When NaZn4As3 [R-3m] is calculated with r2SCAN shifted to the HSE06 gap, the long-wavelength index of refraction is 3.42, the ε_∞ is 11.7, the real part of the complex refractive index at 589 nm is 4.28, the birefringence in the long-wavelength limit is 0.244, the birefringence (λ = 589 nm) is 0.472 and the direct optical absorption onset E_onset at 1 μm⁻¹ is 1.57 eV.

When Ag5Zn [R32] is calculated with r2SCAN meta-GGA, the incompressibility is 104 GPa.

We ran PET-OMat-S (machine-learned potential) on Hf2CoSi2 [C2/m] and found that its average volume per atom is 15.6 Å3/atom.

We ran DFT (PBEsol) on IrCuAl2 [P-6m2] (in the unit cell of NiCuAl2) and found that its resistivity ρ at 300 K is 12.9 uOhm cm.

When cotunnite-type SrH2 [Pnma] is calculated with OFR2, the average volume per atom is 14.4 Å3/atom. Experimentally, SrH2 (Pnma) has a volume of 14.93 Å³/atom (293 K, diffraction).

When Pnma PrScO3(100) on P4mm BaTiO3(110) is calculated with r2SCAN+rVV10, the interface separation energy is 2.86 J m-2, the minimum interfacial distance is 1.97 Å and the interface dipole is -0.02 eV.

We ran r2SCAN with HSE06 band edges on the point defect P(Si) in Cu2HgSiSe2S2 [Fmm2] and found that its trap level E_t − E_v (+/0) is 1.30 eV and its trap depth E_c − E_t (+/0) is 0.01 eV.

We ran r2SCAN meta-GGA on non-crystalline (Ti0.39Si0.37Hf0.24)O2 (remark: a learned potential made the glass) and found that its static dielectric constant ε_0 is 13.052.

When SrAg6Zn6 [Immm] is calculated with r2SCAN meta-GGA, the ω_p is 5.95 eV, the rms band velocity at the Fermi level is 8.57 ×10⁵ m/s, the bulk resistivity × electron mean free path is 12.6 ×10⁻¹⁶ Ω m², the ω_p,min is 5.80 eV, the largest principal plasma frequency is 6.05 eV and the resistivity × MFP along the best axis is 12.1 ×10⁻¹⁶ Ω m².

We ran r2SCAN+rVV10 on Mn2Se3S [Pm] and found that its upper limit of the phonon spectrum is 334 cm⁻¹, its phonon band center is 184 cm⁻¹, its Debye temperature from the mean phonon frequency is 354 K, its widest gap in the phonon density of states is 7 cm⁻¹, its phonon zero-point energy E_ZP is 34.3 meV atom⁻¹ and its constant-volume specific heat capacity at 298 K is 0.366 kJ/(kg K).

We ran r2SCAN+rVV10 on Ca2Sn3Bi3 [P-62m] and found that its calculated band gap including spin-orbit coupling is 0.00 eV.

When Sc12Ni5Sn [Immm] is calculated with r2SCAN meta-GGA, the saturation magnetization is 0.025 T and the spin polarization of the density of states at the Fermi level is 14 %.

When Ca2AlTaO6 [Fm-3m] is calculated with r2SCAN meta-GGA, the average electron effective mass is 0.79 m_0.

When the (10-10) face of MgBeSi2C3 [P63/mmc] is calculated with r2SCAN meta-GGA, the γ_surf is 2.04 J m-2.

We ran r2SCAN meta-GGA on Li2NaInCl6 [R3] (biaxially strained by -1.6% in the (10-10) plane) and found that its average volume per atom is 21.7 Å3/atom.

When Lu(IO3)3 [P21/c] is calculated with HSE06 hybrid DFT, the calculated smallest direct gap is 5.19 eV, the calculated band gap including spin-orbit coupling is 5.06 eV and the calculated minimum direct band gap with spin-orbit coupling is 5.07 eV.

We ran r2SCAN+rVV10 and r2SCAN on La4N2Te3 [Pnma] and found that its Frohlich constant for electrons is 1.43, its E_b (electron polaron) is 45 meV, its e⁻ polaron eff. mass is 0.96 m_0, its Fröhlich polaron coupling constant for holes is 1.63, its hole polaron stabilization energy is 52 meV and its hole polaron effective mass is 0.99 m_0.

We ran r2SCAN meta-GGA on the (10-10) face of URhSn [P-62m] (top layer URhSn, then Sn) and found that its WF is 3.61 eV.

When Pb2CdSnSe4 [R3m] (-0.8% strain applied along the [0001] axis) is calculated with HSE06 hybrid DFT, the ⟨ε_⊥⟩ is 0.265 %.

We ran r2SCAN+rVV10 on Sr2YGeSe5 [Cmc21] and found that its N_4d(E_F) of Sr in states/(eV·Sr atom) is 0.008, its N_4d(E_F) of Y in states/(eV·Y atom) is 0.024, its N_4s(E_F) of Ge in states/(eV·Ge atom) is 0.11, its N_4p(E_F) of Ge in states/(eV·Ge atom) is 0.041 and its N_4p(E_F) of Se in states/(eV·Se atom) is 0.035.

We ran DFT-LDA on Ca3MgCu2 [P4/mmm] (biaxially strained by -1% in the (100) plane) and found that its average volume per atom is 22.7 Å3/atom.

When FrPuSbO6 [C2/m] is calculated with r2SCAN shifted to the HSE06 gap, the refractive index n at 59° from [100] (λ = 589 nm) is 2.16, the index of refraction along b at a wavelength of 589 nm is 2.19 and the refractive index at 23° from [001] at a wavelength of 589 nm is 2.34.

We ran r2SCAN meta-GGA on Na2NiH4 [I4/mmm] and found that its average volume per atom is 11.9 Å3/atom.

We ran r2SCAN meta-GGA on ScCu2As2 [P-3m1] and found that its g(E_F) is 0.40 per eV per atom.